Compound & Symmetry & Case & experiment & Theory & Result \\
\hline
Zn6RuNi5 & Cmmm & 99Ru Mössbauer spectrum & - & r2SCAN & δIS (Ru, rel. to Ru metal) -0.52 mm/s; quadrupole coupling eQV_zz at the Ru site 0.03 mm/s \\
SnLa3N2 & I4/mmm & - & - & PBEsol & DOS within ~0.2 eV of EF 0.586 states/eV per atom \\
ordered CdGe0.5Si0.5As2 & I-4 & holes & - & HSE06 + spin-orbit coupling & thermoelectric power at 300 K and a carrier density of 1e+18 cm⁻³ 355 uV/K; thermoelectric power at 300 K and a carrier density of 1e+19 cm⁻³ 190 uV/K; thermoelectric power at 300 K and a carrier density of 1e+20 cm⁻³ 96 uV/K; thermoelectric power at 300 K and a carrier density of 1e+21 cm⁻³ 41 uV/K \\
cubic In2CdS4 & - & - & band gap = 2.3 eV (thiospinel, powder, UV-vis/NIR diffuse reflectance) & GW (G₀W₀@r2SCAN) & calculated band gap 2.3 eV \\
AuAg3 & Pmmn & - & - & r2SCAN & mean Bader atomic volume of silver 16.5 Å3; mean Bader atomic volume of gold 20.0 Å3 \\
AuPtAgF6 & P-31c & - & - & r2SCAN shifted to the HSE06 gap + spin-orbit coupling & long-wavelength index of refraction 2.01; high-frequency dielectric constant ε∞ 4.06; optical constant n at 589 nm 2.19; zero-frequency electronic birefringence Δn(0) 0.116; optical anisotropy Δn (589 nm) 0.144; E_onset (direct absorption, α = 1/μm) 2.78 eV \\
Ag3Bi3MnSe8 & R-3m & at 300 K & - & r2SCAN+rVV10 & median phonon MFP for thermal transport 4.7 nm; median vg of heat-carrying phonons 1.4 km/s; median relaxation time τ of the heat carriers 3.2 ps \\
Pu2LaLiN4 & Cmcm & - & - & r2SCAN & atomic volume 14 Å3/atom \\